First-principles data

Ge2 Nb1 O8 Y1 (I-4m2) by DFT-r2SCAN → Eg (r2SCAN, no SOC) 3.37 eV
Ba2 S6 Ta1 Ti1 (R-3m) by DFT-r2SCAN → Eg (r2SCAN, no SOC) 0.28 eV
BaInAs (P3m1) by DFT-r2SCAN → Eg (r2SCAN, no SOC) 0.68 eV
C15H11NO3S (P-1) by DFT-r2SCAN → Eg (r2SCAN, no SOC) 2.23 eV
O8 Pb3 V2 (P21/c) by DFT-r2SCAN → Eg (r2SCAN, no SOC) 3.23 eV
In1 P1 S4 (P-1) by DFT-r2SCAN → Eg (r2SCAN, no SOC) 2.20 eV; vs expt.: In1 P1 S4 (I-4): band gap 3.44 eV
Na2LiAuSe2 (Ibam) by DFT-r2SCAN → Eg (r2SCAN, no SOC) 2.55 eV
IrSbP (P21/c) by DFT-r2SCAN → Eg (r2SCAN, no SOC) 1.09 eV
Nb2 Pd1 Ru1 Sn2 (I-42d) by DFT-r2SCAN → Eg (r2SCAN, no SOC) 0.78 eV
Ga4 Sb2 Se1 Sn1 (I-42m) by DFT-r2SCAN → Eg (r2SCAN, no SOC) 0.35 eV
RaPbF6 (R-3) by DFT-r2SCAN → Eg (r2SCAN, no SOC) 4.07 eV
Po1 Ra3 Se2 (P-3m1) by DFT-r2SCAN → Eg (r2SCAN, no SOC) 2.00 eV
K4 O12 Pa1 Ta3 (Im-3m) by DFT-r2SCAN → Eg (r2SCAN, no SOC) 3.19 eV
P15 Rb1 (P-1) by DFT-r2SCAN → Eg (r2SCAN, no SOC) 1.50 eV
Br6 Cs1 Ge1 Sc1 (P312) by DFT-r2SCAN → Eg (r2SCAN, no SOC) 3.01 eV
Ba4 Pb1 S5 (I4) by DFT-r2SCAN → Eg (r2SCAN, no SOC) 2.61 eV
C7H8Cl3N4ORe (P-1) by DFT-r2SCAN → Eg (r2SCAN, no SOC) 1.36 eV
F1 O1 Sc1 (Pmmn) by DFT-r2SCAN → Eg (r2SCAN, no SOC) 5.10 eV
Ba1 Cl6 Li1 Sb1 (P312) by DFT-r2SCAN → Eg (r2SCAN, no SOC) 3.59 eV
F2 In1 (C2/m) by DFT-r2SCAN → Eg (r2SCAN, no SOC) 2.65 eV
C6H16GeI2P2 (P-1) by DFT-r2SCAN → Eg (r2SCAN, no SOC) 3.02 eV
F3 Mo1 O2 Rb1 (Imma) by DFT-r2SCAN → Eg (r2SCAN, no SOC) 3.92 eV
CaYAgTe2S (Cmcm) by DFT-r2SCAN → Eg (r2SCAN, no SOC) 1.13 eV
Ca1 Mg2 N1 Sb1 (P4/mmm) by DFT-r2SCAN → Eg (r2SCAN, no SOC) 0.48 eV